crystal; space group; case; functional; remark; result; observed
NaInO2; R-3m; -; GLLB-SC; -; theoretical VBM–CBM gap 4.43 eV; band gap = 3.9 eV (rhombohedral delafossite, powder, diffuse reflectance spectroscopy)
PbCdTe2; P63mc; sheet, 1 layer; rVV10; -; cleavage energy 0.82 J/m2; -
Na3As-type lithium phosphide; -; -; PBEsol; without LO-TO splitting; ω_max(Γ) 489 cm⁻¹; -
Al4As3PO16; I-4, #82; -; PBE; doubtful: it includes the strain energy of another functional's geometry; enthalpy of formation -2.16 eV atom⁻¹; -
InRbO2; R-3m, #166; -; HSE06; -; theoretical VBM–CBM gap 3.63 eV; -
SnCuF7; Imma, #74; -; r2SCAN; -; enthalpy of formation -2.17 eV atom⁻¹; -
Ni4FeYSe8; F-43m, #216; 6 GPa; PBE; -; atomic volume 19.2 Å3/atom; -
TiRbCsF6; P3m1, #156; -; PBE; -; theoretical VBM–CBM gap 5.08 eV; -
GaSr6Ge; R-3, #148; -; r2SCAN; -; "ρ_calc 2.88 g/cm³; N(E_F) 0.762 per eV per atom"; -
GaP (gallium phosphide); -; +2.4% (001) biaxial strain; PBE+D3(BJ); -; theoretical direct gap E_g,dir 1.408 eV; unstrained GaP (zincblende, F-43m): smallest direct gap = 2.78 eV (300 K, at zone centre)
Sc3Pt2Rb3S10; Cm, #8; -; HSE06; -; theoretical smallest direct gap 2.17 eV; -
NaNGeO; R3m; -; r2SCAN; -; "ρ_calc 2.994 g/cm³; a 3.718 Å; c 17.46 Å"; -
BV2; P-3m1; on the lattice of CV2; r2SCAN; -; "density of states N(E) averaged over approximately E_F ± 0.2 eV 0.608 states/eV per atom; average band velocity magnitude at E_F 3.743 10⁵ m/s; polarization-averaged intraband plasma energy 4.765 eV; basal-plane Drude plasma energy ħω_p 5.304 eV; intraband plasma frequency ω_p (E ∥ c) 3.441 eV; product of resistivity and electron mean free path, averaged over directions 8.775 10⁻¹⁶ Ω m²"; -
gamma-titanium aluminide; P4/mmm, #123; 15 GPa; EAM (force field); without LO-TO splitting; ω_max(Γ) 364 cm⁻¹; -
Sc3FeAl3Si2; P-62m; -; PBE; -; net spin moment 0.00 μ_B/atom; -
Be2CuNaAs2; P4/nmm, #129; -; HSEsol; -; theoretical VBM–CBM gap 0.45 eV; -